Computed values

Task: estimate the HSE06 with spin–orbit coupling result for electron carriers in AgHgPS4 in Pc, no. 7.
Answer: Seebeck coefficient at 300 K and a carrier concentration of 1e+18 cm⁻³ -345 uV/K, Seebeck coefficient at 300 K and a carrier concentration of 1e+19 cm⁻³ -162 uV/K and Seebeck coefficient at 300 K and a carrier concentration of 1e+20 cm⁻³ -47 uV/K

Q: What does r²SCAN give for ScB12 on InP(110)?
A: The interfacial energy is 1.63 J m-2.

Q: What does MPB, on r2SCAN with the gap of HSE06 give for MgSb2Te4 in R-3m, no. 166 (remark: the shortest wavelength that was tried)?
A: The min. wavelength for anomalous dispersion (negative β2) in a waveguide is 1473 nm.

Task: estimate the r2SCAN with spin–orbit coupling result for Ba2Sb2Se5 in P2_1, no. 4.
Answer: spin-splitting energy ΔE (VB) 33 meV, coefficient α of the SOC-induced valence-band spin splitting 0.29 eV Å and conduction-band spin splitting 1 meV

Task: estimate the r2SCAN+rVV10 result for P63/mmc La(0001) on P63/mmc Ru(10-11), fit 3.
Answer: work of separation 4.00 J m-2, shortest interfacial contact distance 2.43 angstrom and contact potential across the interface -1.66 eV

Task: estimate the HSE06 with spin–orbit coupling result for Sb2OSe2 in C2/m.
Answer: Seebeck coefficient along the most conductive principal axis at 900 K without doping -800 uV/K, Seebeck coefficient S of the undoped material at 900 K along the axis of second-highest conductivity 226 uV/K and intrinsic thermopower along the third most conductive direction at 900 K 834 uV/K

Task: estimate the PBEsol result for MgLa2HfO6 in R-3, no. 148.
Answer: electron effective mass m* 2.40 m0

Q: What does G0W0 from r2SCAN (with r2SCAN's spin-orbit coupling added) give for BaMg2S3 in Cmcm?
A: The calculated lowest direct energy gap at the G0W0 level including spin–orbit interaction is 4.24 eV and the smallest vertical gap minus band gap by single-shot GW including spin-orbit effects is 0.25 eV.

Q: What does r²SCAN give for LaZn2Ga4 in Cmmm, no. 65?
A: The elastic stiffness constant C44 is 35.3 GPa, the elastic stiffness constant C55 is 16.6 GPa and the elastic stiffness constant C66 is 49.4 GPa.

Q: What does HSE06 with spin–orbit coupling give for electrons in Mg4CdSe5 in P3m1?
A: The Seebeck coefficient at 900 K and a carrier concentration of 1e+18 cm⁻³ is -419 uV/K, the Seebeck coefficient at 900 K and a carrier concentration of 1e+19 cm⁻³ is -222 uV/K and the Seebeck coefficient at 900 K and a carrier concentration of 1e+20 cm⁻³ is -63 uV/K.

Q: What does HSE06 with spin–orbit coupling give for the Mg0.4375Cd0.5625Te/Mg0.75Cd0.25Te heterojunction, (001) orientation, at the in-plane lattice constant of Hg0.3125Mg0.6875Te?
A: The conduction band offset Ec(Cd0.25Mg0.75Te) − Ec(Cd0.5625Mg0.4375Te) is 0.291 eV, the valence band offset Ev(Cd0.5625Mg0.4375Te) − Ev(Cd0.25Mg0.75Te) is 0.215 eV, the calculated bandgap of Mg0.4375Cd0.5625Te is 1.97 eV and the calculated bandgap of Mg0.75Cd0.25Te is 2.47 eV.

Task: estimate the HSE06 with spin–orbit coupling result for p-type transport in breyite (CaSiO3).
Answer: Seebeck coefficient at 300 K and a carrier concentration of 1e+18 cm⁻³ 713 uV/K, Seebeck coefficient at 300 K and a carrier concentration of 1e+19 cm⁻³ 514 uV/K, Seebeck coefficient at 300 K and a carrier concentration of 1e+20 cm⁻³ 316 uV/K and Seebeck coefficient at 300 K and a carrier concentration of 1e+21 cm⁻³ 116 uV/K

Q: What does r²SCAN give for CaAuGa5 in P4/mmm?
A: The imaginary part of the interband dielectric function at 0.5 eV is 84, the imaginary part of the interband dielectric function at 0.75 eV is 56, the imaginary part of the interband dielectric function at 1 eV is 39, the imaginary part of the interband dielectric function at 1.25 eV is 36, the imaginary part of the interband dielectric function at 1.5 eV is 31 and the imaginary part of the interband dielectric function at 2 eV is 26.

Task: estimate the r²SCAN result for sodalite-type Na4Ga3Ge3O12Cl.
Answer: elastic stiffness constant C11 75.6 GPa, elastic stiffness constant C12 46.8 GPa and elastic stiffness constant C44 26.5 GPa

Task: estimate the r2SCAN+rVV10 result for Cs2PdWSe4 in Fddd.
Answer: average QTAIM charge of Cs 0.81 e, average QTAIM charge of Pd -0.08 e, average QTAIM charge of W 1.37 e and average QTAIM charge of Se -0.73 e

Q: What does r2SCAN+rVV10 give for HgCd2In2Br6 in P2/m, no. 10?
A: The width of the hyperbolic frequency range is 1.13 eV and the ⟨ε2^inter⟩ (800–2500 nm) is 6.6.

Task: estimate the r2SCAN+U result for NbVF6 in P-1, no. 2.
Answer: bulk modulus B 15 GPa

Q: What does r²SCAN give for Sr2Au4InAl3 in P-4m2, no. 115?
A: The cell volume per atom is 22.1 Å3/atom.

Task: estimate the r2SCAN+rVV10 result for GaS in R3m, no. 160 (evaluated at temperature T = 600 K).
Answer: median group velocity vg of the heat carriers in the most thermally resistive direction 1.5 km s⁻¹ and median heat-carrier lifetime in the least thermally conductive direction 39 ps

Q: What does LDA give for CaCo2B2N in I4/mmm, no. 139?
A: The magnetic moment is 0.09 Bohr magnetons per atom.

Q: What does r²SCAN give for LaNiGa11 in C2/m, no. 12?
A: The smallest gallium–gallium separation d_min is 2.57 angstrom, the dNN(Ni–Ga) is 2.57 angstrom and the dNN(La–Ga) is 3.29 angstrom.

Q: What does LDA give for Li2H4O2BrI in Pmm2 (+0.5% uniaxial strain along [001])?
A: The lowest optical phonon frequency at Γ (imaginary shown as negative) is 49.90 1/cm, the relative permittivity εr (electronic contribution, averaged over directions) is 3.410 and the n_avg (long-wavelength limit, mean over directions) is 1.847.

Task: estimate the r²SCAN result for a film of amorphous Ga0.6Ta0.4O1.9 on Si (remark: a learned potential made the glass; this method failed its lab check).
Answer: mass density of the insulator 5.780 g/cm3 and electronic dielectric constant of the gate insulator 3.450

Task: estimate the MS2 result for Heusler Ni2MnSn in Fm-3m, no. 225.
Answer: heat of formation -0.27 eV/atom
Measurements on it find a formation enthalpy of -118.8 kJ/mol (298 K, direct reaction calorimetry).